First-principles data

When tetragonal In2WTi3 (#123) is calculated with DFT-PBEsol, the density of states within about 0.2 eV of the Fermi level is 0.629 states/eV per atom, the shear modulus (Hill average) is 59.96 GPa, the Young's modulus (Hill average) is 155.9 GPa, the elastic constant C11 is 201.9 GPa, the elastic constant C12 is 112.5 GPa and the elastic constant C13 is 102.5 GPa. When an ultrathin sheet of ZnSnSe2 (biaxially strained in plane by +2.4%) is calculated with DFT (LDA) (remark: doubtful), the ionization energy is 5.73 eV. When trigonal PbAs2O6 (#162) is calculated with DFT-r2SCAN, the rms displacement at 298 K (Pb, c) is 0.096 Å, the rms displacement at 298 K (Pb, perpendicular to c) is 0.097 Å, the rms displacement at 298 K (As, c) is 0.073 Å, the rms displacement at 298 K (As, perpendicular to c) is 0.057 Å, the rms displacement at 298 K (O, c) is 0.086 Å and the rms displacement at 298 K (O, perpendicular to c) is 0.076 Å. When cubic Sn3Y (#221) (constrained to the USn3 lattice) is calculated with DFT-PBEsol, the elastic constant C44 is 44.48 GPa, the Poisson's ratio (Hill average) is 0.354, the longitudinal speed of sound in a polycrystal is 3.982 km/s, the transverse speed of sound in a polycrystal is 1.893 km/s and the elastic Debye temperature is 221.6 K. Experiment gives unstrained Sn3Y (Pm-3m) a Debye temperature of 210 K (calorimetric). When cubic InIrRhY (#216) is calculated with DFT-r2SCAN, the nearest neighbours (Rh–In) is 2.86 Å, the nearest neighbours (Y–Ir) is 2.86 Å and the nearest neighbours (Y–Rh) is 2.86 Å. When the (0001) surface of hexagonal In3Rh2Ti3 (#189) (top layer half a plane of Ti, then Rh2In3) is calculated with DFT-r2SCAN, the outer atoms move out from slab middle (Ti) is -0.32 Å. When an ultrathin sheet of rhombohedral InSbO3 (#148) (number of layers: 3) is calculated with MACE-MPA-0+D3(BJ) (machine-learned potential), the cleavage energy is 0.32 J/m2. We ran sX-LDA on triclinic Si3GeTe4I4 (#1) (under biaxial strain of -2.25% in the (010) plane, other dimensions fixed) and found that its calculated band gap is 0.96 eV.